Formula; Symmetry; System; Method; Theoretical band gap [eV]; observed
half-Heusler yttrium platinum antimonide; -; -; DFT (r2SCAN); 0.44; band gap = 0.16 eV (high-temperature resistivity)
UO2(SeO3); P21/m; -; r2SCAN+rVV10; 2.40; -
Ba2AlTaO6; R-3m; -; DFT (r2SCAN); 3.83; -
rhombohedral Ca8Pd7ThF48; R-3; -; hybrid DFT (HSE06); 4.45; -
half-Heusler ZrCoSb; -; -; hybrid DFT (HSE06); 1.57; -
orthorhombic Ni9S8; C222; -; hybrid DFT (HSE06); 0.00; -
BaCa; Pmmn; -; DFT (PBEsol); 0.00; -
monoclinic disodium hexabromoplatinate; P2_1/c; -; r2SCAN+rVV10; 1.81; -
NaYAt4; P2/m; -; hybrid DFT (HSE06); 2.76; -
tetragonal Ti3Pt2Al; P4/mmm; -; hybrid DFT (HSE06); 0.00; -
D022 tantalum trialuminide; -; -; WC; 0.00; band gap = 0 eV (metallic, no gap)
monoclinic Hf2N2O; P2_1/m; (010) surface, 6.8 Å thick film; BEEF-vdW; 1.89; -
cubic ScNi5; F-43m; biaxial ε_∥ = +0.8%, (111) plane; MVS; 0.00; -
rhombohedral V2PdN; R-3m; -; hybrid DFT (HSE06); 0.00; -
Pt12In3Sn; P4/mmm; -; DFT (r2SCAN); 0.00; -
rhombohedral Ca2Rh3Au; R-3m; -; DFT (PBEsol); 0.00; -
tetragonal BaB2C2; I4/mcm; -; DD-r2SCANH with spin-orbit coupling; 0.42; -
orthorhombic sodium aluminum bromide; Pnma; -; hybrid DFT (HSE06); 5.51; -
cubic MgCr5O8; F-43m; -; DFT-LDA; 0.00; -
W3ZrS7Se; -; ultrathin sheet; SCAN; 0.00; -
FeV3O8; P-1; -; r2SCAN+U; 0.99; -
TiNi6Ga; P4/mmm; +1.8% shear strain between [100] and [001]; HSE12s; 0.00; -
MgZnGe2As4; P2221; -; r2SCAN+rVV10; 0.00; -
rhombohedral Ag3AuSe2; R32; uniaxial strain ε = -2% along [11-20]; hybrid DFT (HSE06); 0.60; unstrained Ag3AuSe2 (I4132): band gap = 0.9 eV (powder, diffuse reflectance)
orthorhombic AgPS; Pnma; pressure: 1.5 GPa; hybrid DFT (HSE06); 0.89; -
tetragonal Tl2CdSe4; I-4; -; hybrid DFT (HSE06); 0.91; band gap = 0.84 eV (thiogallate type)
tetragonal Hf2MoCu; P4/mmm; -; DFT (r2SCAN); 0.00; -
monoclinic CHKN4O; P2_1/c; -; hybrid DFT (HSE06); 5.03; -
triclinic ordered SrZr0.75Ti0.25O3; P-1; start: r²SCAN; GW (G0W0@r2SCAN); 4.71; -
triclinic Ta3Ni7; P-1; -; r2SCAN+rVV10; 0.00; -
orthorhombic Tl3NbO4; Pmn2_1; -; hybrid DFT (HSE06); 2.99; -
orthorhombic Ag2HgSiS2Se2; Fmm2; -; DD-RSH-CAM+SOC; 1.30; -